ordered Hf₀.₅Zr₀.₅O₂ [Pc], (Sr(Hf)–Ta(Hf)) defect complex, an ordered alloy
functional: r2SCAN meta-GGA
remark: the host may rearrange around Sr_Hf–Ta_Hf(+1)
E_b (positive if bound) for Sr(Hf)⁰ + Ta(Hf)⁺ -> (Sr(Hf)-Ta(Hf))⁺: 0.25 eV

BaTaF₇ [P2₁/c]
functional: HSE06 hybrid DFT
computed direct gap E_g^dir: 6.78 eV
computed band gap including spin-orbit coupling: 6.66 eV
computed minimum direct band gap with spin-orbit coupling: 6.66 eV

ScAuGe [P6₃mc]
functional: r2SCAN+rVV10
volume per atom: 18.4 Å^3/atom
measured: volume = 18.34 Å³/atom (diffraction)

MgGa4As4Se [R3m]
functional: GW (G₀W₀@r2SCAN)
computed energy gap: 1.35 eV

half-Heusler LiMgP [F-43m], (211) surface
functional: r2SCAN+rVV10
specific surface energy: 1.16 J/m2

La2IrIn8 [P4/mmm]
functional: r2SCAN meta-GGA
remark: without LO-TO splitting
highest optical phonon frequency at Γ: 173 cm-1

amorphous Nb61Ti39 oxide
functional: r2SCAN+rVV10
remark: a learned potential made the glass; this method failed its lab check; its conductivities tend to be low
Allen-Feldman thermal conductivity at 600 K: 1.07 W/mK

YNp₅P₆ [C2/m]
functional: r2SCAN meta-GGA
magnetic moment at the Y site: 0.03 Bohr magnetons

Sc₃MgIr₄ [R-3m]
functional: r2SCAN meta-GGA
E_form: -0.96 eV per atom

VNiRuGa [I-4m2]
functional: r2SCAN meta-GGA
shear elastic modulus: 80.1 GPa
E: 215 GPa
Poisson ratio: 0.34
density ρ: 9.19 g cm⁻³
K: 228 GPa
universal anisotropy index (5G_V/G_R + K_V/K_R − 6): 1.3

C₁₄H₁₂Ag₂N₈S₂ [Aea2], Vac(C), site 8b at 0.03 0.22 0.34, in equilibrium with the phases into which the crystal would decompose
functional: r2SCAN+rVV10 with HSE06 band edges
energy of formation for net charge 0 with the electron chemical potential at the VBM: 1.55 eV

TcMn3Po4 [Pban]
functional: r2SCAN+rVV10
compression modulus: 19 GPa

CmTiO₃Cl [C2/m]
functional: r2SCAN shifted to the HSE06 gap
threshold energy for direct absorption of 1 per micrometer: 4.62 eV
computed optical absorption onset relative to E_g: 0.14 eV
threshold energy for direct absorption of 10 per micrometer: 5.17 eV
absorption coefficient at 589 nm from direct transitions: 0.00 per μm
theoretical maximum power conversion efficiency of a 0.5 μm thick solar cell from direct absorption: 0.0 %

Sc₂Co₂Ge [Immm]
functional: r2SCAN meta-GGA
ε′(633 nm): 3.4
dielectric loss factor ε″ at 633 nm wavelength: 19

BeZn₄S₅ [I-4m2], +1.2% biaxial strain in the (001) plane
functional: HSE06 hybrid DFT
remark: without LO-TO splitting
highest optical phonon frequency at Γ: 556 cm-1

Ce₂PaO₆ [P-3m1]
functional: r2SCAN meta-GGA
magnetic moment at the Ce site: 0.50 Bohr magnetons

Ba2Sr2P2O [I4/mmm]
functional: HSE06 hybrid DFT
electron effective mass m*: 0.28 m0

RbVO₃ [Pbcm], at 300 K
functional: r2SCAN meta-GGA
median phonon group velocity (heat-carrying modes): 2.3 km/s

Cu₂CdGeTe₂Se₂ [Fmm2], at 300 K
functional: r2SCAN+rVV10
grain-interior phonon thermal conductivity parallel to a at 100 nm grain size: 2.2 W/mK
lattice thermal conductivity κ_L of an individual 100 nm crystallite along the b axis: 2.0 W/mK
single-grain lattice thermal conductivity κ_l (c axis, 100 nm grain): 1.5 W/mK

ScCoIn [Cmcm]
functional: r2SCAN + SOC
Co orbital magnetic moment (spin quantization axis along c): 0.065 Bohr magnetons
orbital contribution to the Co magnetic moment with spins oriented along the a axis: 0.058 Bohr magnetons

Li4Sn3O8 [R-3m], 119Sn Mössbauer spectrum
functional: r2SCAN meta-GGA
Sn isomer shift relative to CaSnO₃ or SnO₂: 0.26 mm/s
quadrupolar splitting for Sn: -0.92 mm/s
zz component of the Sn electric-field-gradient tensor in its principal axis system: 11.1 ×10²¹ V/m²
electric field gradient asymmetry η at the tin nucleus: 0.09

C12H11ClN4O [P-1]
functional: r2SCAN+rVV10
computed direct gap E_g^dir: 2.87 eV

TeAsCl [P6₃mc]
functional: rVV10
lowest q = 0 optical phonon frequency ν_opt (minus sign if imaginary): 27.08 cm-1

wurtzite GaN [P63mc], In on Ga's site next to interstitial F
functional: HSE06 hybrid DFT
remark: In_Ga–F_i(+1) is lower with its parts further apart; In_Ga–F_i can rearrange into a lower defect; the host may rearrange around In_Ga–F_i(+1); shallow levels aren't counted
highest stable q: 1 e